First-principles data

Within r2SCAN+rVV10 with HSE06 band edges, the cubic TiW(110) [bcc (110)]/cubic La<sub>2</sub>Hf<sub>2</sub>O<sub>7</sub>(110) interface (remark: this method failed a lab check: a barrier's change between two metals on one substrate) is found to have an n-type Schottky barrier of 2.09 eV and a p-type Schottky barrier of 3.81 eV.
O on the Te site in RhGeTe<sub>3</sub> [R-3] (in the growth that favours it most) was studied in r2SCAN+rVV10 with HSE06 band edges, where its midgap formation energy equals 2.98 eV.
Within r2SCAN with HSE06 band edges, Al on the Pb site in BaPbF<sub>6</sub> [R-3] (in the growth that favours it most) (remark: further charges may be stable) is found to have a ΔE<sub>f</sub>(q = -1) with the Fermi energy at the VBM of 3.88 eV.
Within r2SCAN, Li5SbSe [I41md] is found to have a bulk modulus of 32 GPa.
ScMg<sub>5</sub>Rh<sub>6</sub> [Cmmm] was studied in r2SCAN, where its resistivity–mean free path product along the worst axis equals 10.6 ×10⁻¹⁶ Ω m².
Ir [R-3m] was studied in r2SCAN, where its ħω_p equals 8.49 eV, its Fermi-surface rms average of v<sub>F</sub> equals 6.22 ×10⁵ m/s, its product of resistivity and mean free path equals 4.66 ×10⁻¹⁶ Ω m², its min. plasma freq. equals 7.38 eV, its maximum Drude plasma frequency equals 8.99 eV and its best-axis ρλ equals 4.28 ×10⁻¹⁶ Ω m². Experimentally, Ir (Fm-3m) has a product of resistivity and mean free path of 3.8 10⁻¹⁶ Ω m² (film, 295 K, by Fuchs' model, Fuchs-Sondheimer fit of resistivity against thickness).
Sc<sub>4</sub>PS<sub>3</sub> [Pm-3m] was studied in r2SCAN, where its phosphorus electric field gradient (V<sub>zz</sub>) equals 0.00 ×10²¹ V/m², its sulfur electric field gradient (V<sub>zz</sub>) equals 0.44 ×10²¹ V/m², its sulfur electric field gradient (EFG) asymmetry parameter equals 0.00, its unsigned quadrupole coupling constant (QCC) of S equals 0.747 MHz and its highest-frequency S NQR line equals 0.373 MHz.
Within r2SCAN, VCo<sub>2</sub>Cu [Fm-3m] is found to have a volume per atom of 11.4 Å³ per atom.